DFT results

Task: estimate the DFT (PBEsol) result for Ag2InAlSe4 (I-4).
Answer: lowest optical phonon frequency at Γ (imaginary shown as negative) 25.30 cm⁻¹

Task: estimate the vdW-DF3-opt1 result for VIr (Pmma).
Answer: V/N 14 Å³/atom
As measured, VIr (P4/mmm) has a volume of 13.79 Å³/atom (diffraction).

Task: estimate the DFT (r2SCAN) result for Mn3VS8 (P63mc, no. 186).
Answer: V_zz(Mn) -0.62 ×10²¹ V/m², Mn quadrupolar asymmetry parameter η_Q 0.60, Mn quadrupolar coupling constant C_Q (absolute value) 4.91 MHz, maximum manganese nuclear quadrupole resonance (NQR) frequency 1.39 MHz, V_zz(V) 1.88 ×10²¹ V/m² and V quadrupolar asymmetry parameter η_Q 0.00

Q: What does DFT (r2SCAN) give for LaYNi10 (Pmmm)?
A: The magnetization is 0.26 T and the spin polarization at E_F is -55 %.

Task: estimate the DFT (r2SCAN) result for Ti3In2Ga (Cmmm).
Answer: Ga quadrupolar coupling constant C_Q (absolute value) 32.0 MHz and maximum gallium nuclear quadrupole resonance (NQR) frequency 16.0 MHz

Q: What does hybrid DFT (HSE06) give for MnGa2S4 (I-4) (+1.5% biaxial strain in the (001) plane) (remark: without LO-TO splitting)?
A: The highest optical phonon frequency at Γ is 359 cm⁻¹.

Task: estimate the DFT (r2SCAN) result for Ag2PdSn (F-43m, no. 216).
Answer: reflectivity at 450 nm 45 %, reflectivity at 550 nm 21 %, reflectivity at 633 nm 78 % and reflectivity at 650 nm 82 %

Task: estimate the hybrid DFT (HSE06) result for a Cu interstitial defect in anatase titanium dioxide (remark: further charges may be stable).
Answer: zero-phonon line for electron capture in charge state +3 2.47 eV, structural relaxation energy after a defect of charge +3 captures an electron 1.13 eV, PL band maximum ħω_max for radiative capture of a CBM electron in charge state +3 1.34 eV and full width at half maximum of the emission band at 300 K for electron capture at charge +3 0.74 eV

Task: estimate the DFT (r2SCAN) result for Sc2CoPt3Si4 (P-4m2, no. 115).
Answer: 3d orbital population per Sc atom (occupied states) 1.8, occupied Sc 3d band center relative to the Fermi level -2.23 eV, 3d orbital population per Co atom (occupied states) 8.0, occupied Co 3d band center relative to the Fermi level -1.96 eV, 5d orbital population per Pt atom (occupied states) 8.9 and occupied Pt 5d band center relative to the Fermi level -4.89 eV

Q: What does HSE06 with spin-orbit coupling where it matters, over all directions give for GaAl2N3 (Cm, no. 8)?
A: The CBM effective mass is 0.28 m_0.

Q: What does PET-MAD-S 1.6 (machine-learned potential) give for Au3InAl (P21/m, no. 11)?
A: The lowest optical phonon frequency at Γ (imaginary shown as negative) is 30.33 cm⁻¹.

Task: estimate the DFT (r2SCAN) result for ordered AlSb0.75As0.25 (Pm-3m, no. 221).
Answer: density 5.114 g/cm3, avg. NN distance r_NN 2.813 Å, a 5.625 Å, average nearest-neighbor distance around As (CN = 6) 2.813 Å and average nearest-neighbor distance around Sb (CN = 6) 2.813 Å